Calculated properties

Formula; Space group; System; observed; Functional; Remark; Result
tetragonal Na₂MgZnAs₂; P4̄m2; -; -; PET-OMAD-S (machine-learned potential); -; volume per atom 21 Å3/atom
cubic BN; F4̄3m; ε_biax = +3% in the (001) plane; unstrained BN (F-43m): volume = 5.91 Å³/atom (diffraction); DFT (PBEsol); -; volume per atom 6 Å3/atom
tetragonal Ca₂Bi(001) surface; I4/mmm; 8.5 Å thick film; -; PW91; doubtful: so small a gap may close between the k-points; calculated bandgap energy 0.0 eV
monoclinic BaSrAl₈; C2/m; Zn_Al (site 3 of 3), 1 out of 24; -; PBE+D3(BJ); doubtful: it includes the strain energy of another functional's geometry; energy of substitution -0.1 eV
Ag2PdBr6; C2/m; -; -; HSE06 with spin-orbit coupling; -; HSE06+SOC band gap indirectness (E_dir − E_g) 0.50 eV
rhombohedral NiRhO₃; R3̄; -; -; DFT (r2SCAN); -; energy of the lowest non-ferromagnetic order relative to the ferromagnetic state 71.4 meV per magnetic atom
rhombohedral MnMoBr₆; R3̄; -; -; r²SCAN+U+rVV10; -; formation energy per atom -0.8 eV atom⁻¹
monoclinic K₃TiCl₆; P2₁/c; -; -; r²SCAN+U+rVV10; -; volume per atom 27 Å3/atom
2H-LiTaSe₂; -; -; -; DFT (r2SCAN); -; total magnetic moment per atom 0.0 μB/atom
monoclinic GeSi₂N₄; Pm; -; -; PBE0; -; calculated bandgap energy 6.0 eV
LuPd2Sn; Fm-3m; -; -; DFT (r2SCAN); -; "G 32 GPa; modulus of elasticity in tension 90 GPa"
monoclinic HgWO₄; C2/c; -; density = 9.212 g/cm³ (monoclinic); DFT (r2SCAN); -; "D_calc 9.07 g/cm3; energy above the convex hull of competing phases -29 meV atom⁻¹; energy of cohesion 5.00 eV atom⁻¹"
tetragonal MgRh₂O₆; P4₂/mnm; -; -; DFT (r2SCAN); -; "largest atomic magnetic moment 0.45 μB; magnetic polarization J 0.00 T; magnitude of the spin polarisation of the Fermi-level density of states 0.0 %; energy of the lowest non-ferromagnetic order relative to the ferromagnetic state -8.2 meV per magnetic atom"
tetragonal CdSnGeS₄; I4̄; -; -; r²SCAN+rVV10; -; "lowest zone-center optical phonon frequency -88 cm-1; maximum zone-center phonon frequency with LO-TO splitting 414 cm-1"
tetragonal Li₃AlP₂; I4̄2d; -; Li3AlP2 (orthorhombic): density = 1.866 g/cm³ (X-ray density); DFT (r2SCAN); -; "D_calc 1.89 g/cm3; energy above the convex hull of competing phases 9 meV atom⁻¹; energy of cohesion 3.37 eV atom⁻¹"
tetragonal WMoAgAl₅; P4/mmm; -; -; EAM (force field); -; "elastic stiffness constant C44 32.12 GPa; Hill-averaged Poisson ratio 0.338; longitudinal acoustic velocity (polycrystalline average) 4.055 km/s; isotropic aggregate V_S 2.004 km/s; Θ_D (elastic) 260.7 K"